Calculated properties

compound  symmetry  system  theory  remark  result  measured
ZnGeP2(101) on top of CuGaSe2(101), fit 2  -  -  r2SCAN+rVV10 with HSE06 band edges  this method missed its lab check  conduction offset (film less substrate) 0.62 eV  -
BaLa2ZnS5  I4/mcm  Zr-for-La substitution, Δμ at the growth limit of lowest defect ΔHf  r2SCAN with HSE06 band edges  -  formation energy with Fermi level in mid gap 0.73 eV  -
Ba8V7O22  R-3m  -  r2SCAN  -  density 5.42 g/cm³; energy above competing phases 0 meV/atom; cohesive energy 6.05 eV/atom  -
MnAl(101) contact to ZnCN2(100)  -  -  r2SCAN+rVV10 with HSE06 band edges  this method failed a lab check: a barrier's change between two metals on one substrate  electron barrier 2.10 eV; hole barrier 2.82 eV  -
Ba3Mn2V4O14F2  C2/m  -  r2SCAN+U  -  mean Bader charge (Ba) 1.68 e; mean Bader charge (Mn) 1.64 e; mean Bader charge (V) 2.25 e; mean Bader charge (O) -1.12 e; mean Bader charge (F) -0.84 e  -
Y2ZnSi2  C2/m  -  r2SCAN  -  volume 20.5 Å³ per atom  -
Rb2LaYSe4  P2/m  -  r2SCAN+rVV10  -  nearest neighbours (Y–Se) 2.90 Å; nearest neighbours (La–Se) 3.00 Å; nearest neighbours (Rb–Se) 3.39 Å  -
CaSn2O4  Imma  -  r2SCAN with the gap of HSE06, with independent particles  -  film's extinction coefficient k at 633 nm 0.00; film's refractive index n at 633 nm 2.27  -
Zr6MnRu3Ga2O2  R-3m  -  PBEsol  -  volume 15.1 Å³ per atom  -
CdSiAs2  Pmn21  -  HSE06  -  density of states within about 0.4 eV of the Fermi level 0.076 states/eV per atom  -
K2H7P3O9  P-1  -  r2SCAN  -  bulk over shear modulus 2.23; longitudinal sound speed 3.87 km/s; transverse sound speed 2.05 km/s; mean sound speed 2.29 km/s; Debye temperature 294 K; minimum lattice thermal conductivity 0.82 W/(m K)  -
La2Ti2O7  P21  -  r2SCAN+U  -  bulk modulus 150 GPa  -
Fe2Ni3  Fdd2  -  r2SCAN  -  net magnetic moment 1.64 μB per atom  Fe0.4Ni0.6 (alloy, Fm-3m): saturation moment per atom = 1.5 μB (magnetisation)
Zr2TiAu  Ama2  -  r2SCAN  -  calculated band gap 0.00 eV  -
C3H6LiO7P  P-1  -  r2SCAN+rVV10  -  energy above hull 126 meV/atom; cohesive energy 4.69 eV/atom; density 1.93 g/cm³  -
Ag4GaAl  P-1  -  r2SCAN  -  resistivity times mean free path along worst axis 14.7 ×10⁻¹⁶ Ω m²  -
Li4IrO5  P-1  -  r2SCAN  -  energy above hull 0.0 meV/atom; cohesive energy 4.45 eV/atom; density 5.68 g/cm³; formation energy with spin-orbit coupling -1.698 eV/atom  -
BaAuZn11  C2/m  -  r2SCAN  -  resistivity times mean free path along worst axis 20.8 ×10⁻¹⁶ Ω m²  -
β-MgMoO4  -  holes in the valence band  HSE06 + spin-orbit coupling  The holes are so heavy that they may hop rather than move in bands, which the calculation assumes  Seebeck coefficient at 300 K (doping 1e+18 per cm³) 724 μV/K; Seebeck coefficient at 300 K (doping 1e+19 per cm³) 526 μV/K; Seebeck coefficient at 300 K (doping 1e+20 per cm³) 329 μV/K; Seebeck coefficient at 300 K (doping 1e+21 per cm³) 139 μV/K  -
Pd4Pt2Sn  C2/m  -  r2SCAN  metallic, and in good metals electrons carry most of the heat  bulk over shear modulus 3.73; longitudinal sound speed 4.36 km/s; transverse sound speed 1.94 km/s; mean sound speed 2.18 km/s; Debye temperature 260 K; minimum lattice thermal conductivity 0.73 W/(m K)  -
Ca3Sb4  Cmcm  -  r2SCAN+rVV10  -  calculated band gap 0.00 eV  -
Tl5Ag3(P2S6)2  C2/c  -  r2SCAN+rVV10  -  calculated band gap 1.93 eV  -
Na3OBr  Pm-3m  -  r2SCAN  -  lattice thermal conductivity along a at 300 K by the Boltzmann equation in r2SCAN 2.09 W/(m K); lattice thermal conductivity along b at 300 K by the Boltzmann equation in r2SCAN 2.09 W/(m K); lattice thermal conductivity along c at 300 K by the Boltzmann equation in r2SCAN 2.09 W/(m K); free path beyond which half of the heat is carried at 300 K by the Boltzmann equation in r2SCAN 2.8 nm; mean lattice thermal conductivity with one isotope of each element at 300 K by the Boltzmann equation in r2SCAN 2.09 W/(m K); share of the heat-carrying phonons' scattering that is by four-phonon collisions at 300 K by the Boltzmann equation in r2SCAN 29.6 %  -
Tb4ZnSi3  Pmm2  -  r2SCAN  -  shear modulus 56.3 GPa; Young's modulus 138 GPa  -